Calculations on an Ag-site vacancy in orthorhombic silver thiogallate (at the chemical potential limit most favorable to the defect) with r2SCAN with HSE06 band edges yield a formation energy at the VBM for charge state +1 of 1.52 eV, a formation energy at the VBM for charge state 0 of 1.15 eV and a formation energy at the VBM for charge state -1 of 1.27 eV.

Calculations on RhTa (Cmcm, no. 63) with MACE-MPA-0 (machine-learned potential) yield a lowest optical phonon frequency at Γ (imaginary shown as negative) of 76.27 cm-1.

With r2SCAN+U, we obtain for Ba2CaFeO6 (Fm-3m) a modulus of elasticity in shear of 62.0 GPa, an elastic modulus of 158 GPa, a Poisson's ratio ν of 0.28, a density of 5.55 g cm⁻³, a bulk modulus (K) of 118 GPa and an AU of 0.15.

With rVV10, we obtain for Pt2SnS3Se3 (P3m1, no. 156) (under biaxial strain of -2.4% in the (0001) plane, other dimensions fixed) (remark: doubtful: the gap is so narrow that the bands may be inverted) an electron band mass of 0.47 m_0.

Calculations on the (0 0 1) face of ZnCuAgSiS4 (I-4, no. 82) with r2SCAN+rVV10 (remark: may be polar) yield a surface formation energy of 1.4 J m-2.

Calculations on Ta2TiO4N2 (P-1, no. 2) with r2SCANh yield a computed energy band gap of 3.2 eV.

With HSE06, we obtain for NiNb5 (Cmmm, no. 65) ((001) in-plane biaxial strain of -1%) a volume per atom of 16 Å^3/atom. In experiments on unstrained NiNb5 (Fd-3m), the volume is 16.44 Å³/atom (diffraction).

Calculations on Mo2LaSi2C (P4/mmm, no. 123) with r2SCAN+DMFT at 600 K with a fixed double counting yield a magnetic-ion character at the poorer band edge in DMFT, set to 0 if gapless or if a wide band determines the gap of 0.00 %.